{"compound": "monoclinic AgCl6CrTl2 (010)", "space_group": "C2/m", "system": "10.3 Å thick film", "method": "HISS", "surface ionization potential [eV]": 7.95}
{"compound": "tetragonal GeS4Zn2 (101)", "space_group": "I-42m", "method": "r2SCAN meta-GGA", "surface ionization potential [eV]": 6.54}
{"compound": "Na2SrMg(PO4)2", "space_group": "C2/c", "system": "(001) surface, ending in half a plane of Sr over O, from the bulk band edges", "method": "HSE06 hybrid DFT", "surface ionization potential [eV]": 6.77}
{"compound": "trigonal CaO3Sr2 (21-32)", "space_group": "P-3m1", "system": "top layer CaO3Sr2, then CaO3Sr2, from the bulk band edges", "method": "r2SCAN meta-GGA", "surface ionization potential [eV]": 4.05}
{"compound": "cristobalite-type germanium dioxide (100)", "space_group": "P41212", "system": "top layer GeO, then O, from the bulk band edges", "method": "r2SCAN meta-GGA", "surface ionization potential [eV]": 9.05}
{"compound": "monoclinic Fe4O9P2 (001)", "space_group": "P21/c", "system": "top layer O, then half a layer of Fe2O6 and FeP, from the bulk band edges", "method": "r2SCAN+U", "surface ionization potential [eV]": 5.93}
{"compound": "Ag3InAl2Se6", "space_group": "I-4", "system": "(105) surface, ending in Ag over AgSe, from the bulk band edges", "method": "r2SCAN+rVV10", "surface ionization potential [eV]": 5.84}
{"compound": "spinel Sn3N4", "space_group": "Fd-3m", "system": "(100) surface, ending in half a plane of Sn over 2 N, from the bulk band edges", "method": "HSE06 hybrid DFT", "surface ionization potential [eV]": 6.11, "observed": "Sn3N4 (Fd-3m): surface ionisation energy 5.9 eV (film)"}
{"compound": "orthorhombic CdMg2Se3 (110)", "space_group": "Cmc21", "method": "r2SCAN meta-GGA", "surface ionization potential [eV]": 6.49}
{"compound": "triclinic F6PdSc (010)", "space_group": "P-1", "system": "top layer F, then 2 F, from the bulk band edges", "method": "r2SCAN meta-GGA", "surface ionization potential [eV]": 8.77}
{"compound": "α-strontium metasilicate (10-1)", "method": "r2SCAN meta-GGA", "surface ionization potential [eV]": 6.49}
{"compound": "orthorhombic sodium trithiophosphate (Na3POS3)", "space_group": "Cmc21", "system": "(010) surface, top layer Na2S, then NaS2, from the bulk band edges", "method": "HSE06 hybrid DFT", "surface ionization potential [eV]": 5.83}